Simulation summary

We ran r2SCAN on tetragonal B2IrNiSr (I-4m2, tetragonal) and found that its energy of formation is -0.48 eV/atom.
When Zn in place of Ge or Si at the interface of Si0.75Ge0.25 on Si(110) (1.19×10¹⁴ per cm²) is calculated with HSE06 (remark: the alloy is an ordered stand-in), the segregation energy (from the interior of Si) is -0.27 eV, the segregation energy (from the interior of Si0.75Ge0.25) is 0.04 eV and the partition energy (inside Si0.75Ge0.25 less inside Si) is -0.31 eV.
When monoclinic BiF8Sb (P2_1/m, monoclinic) is calculated with r2SCAN+rVV10 (remark: without LO-TO splitting), the top optical phonon is 688 cm-1.
When rhombohedral LaOPZn (R-3m, rhombohedral) (-3% uniaxial strain along [11-20]) is calculated with HSE06, the volume is 18.2 Å³/atom.
We ran r2SCAN on Rb2GdGaSi4O12 (C2/c) and found that its volume is 15.4 Å³/atom. Measurements on Rb2GdGaSi4O12 (C2/c) find a volume of 15.41 Å³/atom (293 K, diffraction).
We ran r2SCAN on RbNaZn2P2 (P-3m1) and found that its lowest optical phonon at the zone centre (negative if imaginary) is 61.76 cm⁻¹.
When monoclinic AmCrO6 (C2, monoclinic) is calculated with r2SCAN+rVV10, the energy of formation is -1.96 eV/atom.
When MoMnIr2 (P4/mmm) is calculated with r2SCAN, the interband ε2 (3 eV) is 32 and the interband ε2 (5 eV) is 9.1.